Computed values

Q: What does r2SCAN give for tetragonal CaAlGeF in P4/nmm (at T = 600 K)?
A: The lattice thermal conductivity (a) is 3.2 W/(m K), the lattice thermal conductivity (b) is 3.2 W/(m K) and the lattice thermal conductivity (c) is 1.3 W/(m K).

Q: What does r2SCAN give for orthorhombic Mn5Ge2 in Ibam (at T = 300 K) (remark: metallic, and in good metals electrons carry most of the heat; the lattice part leaves out scattering by electrons, so may be too high)?
A: The lattice thermal conductivity (a) is 4.1 W/(m K), the lattice thermal conductivity (b) is 3.4 W/(m K) and the lattice thermal conductivity (c) is 3.8 W/(m K).

Task: estimate the r2SCAN result for tetragonal BaCu4TiO(PO4)4 in P4212 (at T = 600 K).
Answer: lattice thermal conductivity 1.7 W/(m K), isotopically pure lattice thermal conductivity 1.8 W/(m K), lattice thermal conductivity in 100 nm grains 1.6 W/(m K), lattice thermal diffusivity 0.59 mm²/s, isochoric heat capacity 2.97 MJ/(m³ K) and heat capacity weighted anharmonic linewidth percent of frequency 3.4

Q: What does r2SCAN+rVV10 give for trigonal Na2Pt(OH)6 in P-3 (at T = 300 K)?
A: The lattice thermal conductivity is 3.3 W/(m K), the isotopically pure lattice thermal conductivity is 3.3 W/(m K), the lattice thermal conductivity in 100 nm grains is 2.7 W/(m K) and the isochoric heat capacity is 2.69 MJ/(m³ K).

Q: What does r2SCAN give for rhombohedral CdGa4As4S in R3m (at T = 600 K)?
A: The lattice thermal conductivity (a) is 8.3 W/(m K), the lattice thermal conductivity (b) is 8.3 W/(m K) and the lattice thermal conductivity (c) is 4.1 W/(m K).

Task: estimate the r2SCAN result for trigonal SrBi2O6 in P-31m (at T = 300 K).
Answer: lattice thermal conductivity 6.0 W/(m K), isotopically pure lattice thermal conductivity 6.0 W/(m K), lattice thermal conductivity in 100 nm grains 3.9 W/(m K), lattice thermal diffusivity 2.9 mm²/s, isochoric heat capacity 2.07 MJ/(m³ K) and heat capacity weighted anharmonic linewidth percent of frequency 1.3

Q: What does r2SCAN give for monoclinic Gd11Y5O24 in C2 (at T = 600 K)?
A: The lattice thermal conductivity is 4.8 W/(m K), the isotopically pure lattice thermal conductivity is 4.8 W/(m K), the lattice thermal conductivity in 100 nm grains is 3.1 W/(m K), the lattice thermal diffusivity is 1.9 mm²/s, the isochoric heat capacity is 2.54 MJ/(m³ K) and the heat capacity weighted anharmonic linewidth percent of frequency is 3.3.

Q: What does r2SCAN+rVV10 give for RbTbSe2 in R-3m (at 600 K)?
A: The lattice thermal conductivity is 1.6 W/(m K), the isotopically pure lattice thermal conductivity is 1.6 W/(m K), the lattice thermal conductivity in 100 nm grains is 1.4 W/(m K), the lattice thermal diffusivity is 1.2 mm²/s, the isochoric heat capacity is 1.36 MJ/(m³ K) and the heat capacity weighted anharmonic linewidth percent of frequency is 2.9.

Q: What does r2SCAN give for tetragonal Ba3Sc2O5Se in P4/mmm (at T = 600 K)?
A: The lattice thermal conductivity (a) is 2.4 W/(m K), the lattice thermal conductivity (b) is 2.4 W/(m K) and the lattice thermal conductivity (c) is 0.94 W/(m K).

Task: estimate the r2SCAN result for monoclinic YSbF8 in P21/m (at T = 300 K).
Answer: lattice thermal conductivity (a) 1.1 W/(m K), lattice thermal conductivity (b) 1.9 W/(m K) and lattice thermal conductivity (c) 1.2 W/(m K)

Q: What does r2SCAN give for ZnMoN2 in P63/mmc (at 600 K)?
A: The lattice thermal conductivity is 6.6 W/(m K), the isotopically pure lattice thermal conductivity is 6.8 W/(m K), the lattice thermal conductivity in 100 nm grains is 6.0 W/(m K), the lattice thermal diffusivity is 1.7 mm²/s, the isochoric heat capacity is 3.91 MJ/(m³ K) and the heat capacity weighted anharmonic linewidth percent of frequency is 3.3.

Task: estimate the r2SCAN result for orthorhombic K3Cu2O4 in Cmcm (at T = 300 K).
Answer: lattice thermal conductivity 2.5 W/(m K), isotopically pure lattice thermal conductivity 2.5 W/(m K), lattice thermal conductivity in 100 nm grains 2.2 W/(m K), lattice thermal diffusivity 1.2 mm²/s, isochoric heat capacity 2.12 MJ/(m³ K) and heat capacity weighted anharmonic linewidth percent of frequency 3.0

Task: estimate the r2SCAN result for Pd3(AsO4)2 in P-1 (at 300 K).
Answer: lattice thermal conductivity (a) 12 W/(m K), lattice thermal conductivity (b) 6.1 W/(m K) and lattice thermal conductivity (c) 8.6 W/(m K)

Q: What does r2SCAN give for monoclinic Mg2V2O7 in C2/c (at T = 300 K)?
A: The lattice thermal conductivity is 3.4 W/(m K), the isotopically pure lattice thermal conductivity is 3.4 W/(m K), the lattice thermal conductivity in 100 nm grains is 2.7 W/(m K), the lattice thermal diffusivity is 1.5 mm²/s, the isochoric heat capacity is 2.22 MJ/(m³ K) and the heat capacity weighted anharmonic linewidth percent of frequency is 2.7.

Q: What does r2SCAN give for Ca2NbO3N in Cmc21 (at 300 K)?
A: The lattice thermal conductivity (a) is 6.9 W/(m K), the lattice thermal conductivity (b) is 7.5 W/(m K) and the lattice thermal conductivity (c) is 8.8 W/(m K).

Q: What does r2SCAN+U give for orthorhombic VO2 in Pnma (at T = 300 K)?
A: The lattice thermal conductivity is 9.1 W/(m K), the isotopically pure lattice thermal conductivity is 9.1 W/(m K), the lattice thermal conductivity in 100 nm grains is 6.6 W/(m K), the lattice thermal diffusivity is 4.6 mm²/s, the isochoric heat capacity is 1.96 MJ/(m³ K) and the heat capacity weighted anharmonic linewidth percent of frequency is 1.7.
As measured, VO2 (P21/c) has a thermal conductivity of 3.5 W/(m K) (polycrystal, 99% dense, 295 K, laser flash).

Q: What does r2SCAN give for rhombohedral YSc(BO3)2 in R-3 (at T = 600 K)?
A: The lattice thermal conductivity (a) is 4.8 W/(m K), the lattice thermal conductivity (b) is 4.8 W/(m K) and the lattice thermal conductivity (c) is 3.8 W/(m K).

Task: estimate the r2SCAN+rVV10 result for Y4AgBiS8 in R3m (at 300 K).
Answer: lattice thermal conductivity 1.7 W/(m K), isotopically pure lattice thermal conductivity 1.7 W/(m K), lattice thermal conductivity in 100 nm grains 1.1 W/(m K), lattice thermal diffusivity 1.2 mm²/s, isochoric heat capacity 1.48 MJ/(m³ K) and heat capacity weighted anharmonic linewidth percent of frequency 2.5

Q: What does r2SCAN+U+rVV10 give for O1-CoO2 (at T = 600 K)?
A: The lattice thermal conductivity (a) is 93 W/(m K), the lattice thermal conductivity (b) is 93 W/(m K) and the lattice thermal conductivity (c) is 2.6 W/(m K).

Q: What does r2SCAN+rVV10 give for rhombohedral CdGaSbTe in R3m (at T = 600 K)?
A: The lattice thermal conductivity (a) is 3.0 W/(m K), the lattice thermal conductivity (b) is 3.0 W/(m K) and the lattice thermal conductivity (c) is 2.4 W/(m K).

Q: What does r2SCAN+rVV10 give for orthorhombic ScOCl in Pmmn (at T = 600 K)?
A: The lattice thermal conductivity is 3.9 W/(m K), the isotopically pure lattice thermal conductivity is 4.0 W/(m K), the lattice thermal conductivity in 100 nm grains is 3.4 W/(m K), the lattice thermal diffusivity is 1.8 mm²/s, the isochoric heat capacity is 2.13 MJ/(m³ K) and the heat capacity weighted anharmonic linewidth percent of frequency is 5.9.

Q: What does r2SCAN+rVV10 give for tetragonal ThNBr in P4/nmm (at T = 600 K)?
A: The lattice thermal conductivity is 3.9 W/(m K), the isotopically pure lattice thermal conductivity is 3.9 W/(m K), the lattice thermal conductivity in 100 nm grains is 3.4 W/(m K), the lattice thermal diffusivity is 2.1 mm²/s, the isochoric heat capacity is 1.88 MJ/(m³ K) and the heat capacity weighted anharmonic linewidth percent of frequency is 2.2.

Q: What does r2SCAN give for orthorhombic SrMg2CrN4 in Pmn21 (at T = 600 K)?
A: The lattice thermal conductivity is 3.5 W/(m K), the isotopically pure lattice thermal conductivity is 3.5 W/(m K), the lattice thermal conductivity in 100 nm grains is 2.7 W/(m K), the lattice thermal diffusivity is 1.3 mm²/s, the isochoric heat capacity is 2.76 MJ/(m³ K) and the heat capacity weighted anharmonic linewidth percent of frequency is 3.4.

Task: estimate the r2SCAN result for trigonal Sm2O3 in P-3m1 (at T = 300 K).
Answer: lattice thermal conductivity 5.7 W/(m K), isotopically pure lattice thermal conductivity 5.7 W/(m K), lattice thermal conductivity in 100 nm grains 4.2 W/(m K), lattice thermal diffusivity 2.4 mm²/s, isochoric heat capacity 2.34 MJ/(m³ K) and heat capacity weighted anharmonic linewidth percent of frequency 2.9
In experiments on Sm2O3 (cubic, Ia-3), the thermal conductivity is 2.08 W/(m K).

Task: estimate the r2SCAN+rVV10 result for triclinic CrPS4 in P-1 (at T = 600 K).
Answer: lattice thermal conductivity (a) 8.7 W/(m K), lattice thermal conductivity (b) 0.73 W/(m K) and lattice thermal conductivity (c) 0.91 W/(m K)

Q: What does r2SCAN give for orthorhombic Ca2MnAs2 in Ibam (at T = 600 K)?
A: The lattice thermal conductivity is 1.7 W/(m K), the isotopically pure lattice thermal conductivity is 1.7 W/(m K), the lattice thermal conductivity in 100 nm grains is 1.3 W/(m K), the lattice thermal diffusivity is 0.97 mm²/s, the isochoric heat capacity is 1.70 MJ/(m³ K) and the heat capacity weighted anharmonic linewidth percent of frequency is 3.6.

Q: What does r2SCAN+rVV10 give for orthorhombic Cd4SeS3 in Pmn21 (at T = 300 K)?
A: The lattice thermal conductivity (a) is 6.1 W/(m K), the lattice thermal conductivity (b) is 5.8 W/(m K) and the lattice thermal conductivity (c) is 6.4 W/(m K).

Task: estimate the r2SCAN+U result for rhombohedral MnHf4(PO4)6 in R-3 (at T = 300 K).
Answer: lattice thermal conductivity 1.4 W/(m K), isotopically pure lattice thermal conductivity 1.4 W/(m K), lattice thermal conductivity in 100 nm grains 1.2 W/(m K), lattice thermal diffusivity 0.71 mm²/s, isochoric heat capacity 1.94 MJ/(m³ K) and heat capacity weighted anharmonic linewidth percent of frequency 4.2

Task: estimate the r2SCAN result for Ga2Al4O9 in P-3c1 (at 300 K).
Answer: lattice thermal conductivity (a) 15 W/(m K), lattice thermal conductivity (b) 15 W/(m K) and lattice thermal conductivity (c) 18 W/(m K)

Task: estimate the r2SCAN result for tetragonal Zr2Pd2InSb in I-42d (at T = 300 K).
Answer: lattice thermal conductivity 12 W/(m K), isotopically pure lattice thermal conductivity 12 W/(m K), lattice thermal conductivity in 100 nm grains 6.5 W/(m K), lattice thermal diffusivity 6.4 mm²/s, isochoric heat capacity 1.84 MJ/(m³ K) and heat capacity weighted anharmonic linewidth percent of frequency 0.46

Q: What does r2SCAN give for kyawthuite (BiSbO4) in C2/c (at T = 300 K)?
A: The lattice thermal conductivity is 4.6 W/(m K), the isotopically pure lattice thermal conductivity is 4.7 W/(m K), the lattice thermal conductivity in 100 nm grains is 3.1 W/(m K), the lattice thermal diffusivity is 1.9 mm²/s, the isochoric heat capacity is 2.40 MJ/(m³ K) and the heat capacity weighted anharmonic linewidth percent of frequency is 1.9.

Task: estimate the r2SCAN result for PtScTaO6 in P42nm (at 600 K).
Answer: lattice thermal conductivity (a) 6.9 W/(m K), lattice thermal conductivity (b) 6.9 W/(m K) and lattice thermal conductivity (c) 7.0 W/(m K)